Simulation summary

PBEsol predicts that hexagonal AuYGe in P63mc, #186 (at the lattice parameters of LuAuGe) (remark: doubtful) has a resistivity at 300 K of 65.3 μΩ cm.

PBEsol predicts that molybdenum (under an applied pressure of 10 GPa) (remark: doubtful) has a resistivity at 300 K of 4.7 μΩ cm. As measured, Mo (Im-3m) at ambient pressure has a resistivity of 5.3 μΩ cm (295 K, bulk pure metal).

PBEsol gives kotulskite (PdTe) in P63/mmc a resistivity at 300 K of 21.7 μΩ cm. Experiment gives it a resistivity of 61.7 μΩ cm (NiAs-type hexagonal, single crystal, 300 K, four-probe resistivity).

PBEsol gives trigonal CuPt2 in P-3m1, #164 a resistivity at 300 K of 6.3 μΩ cm.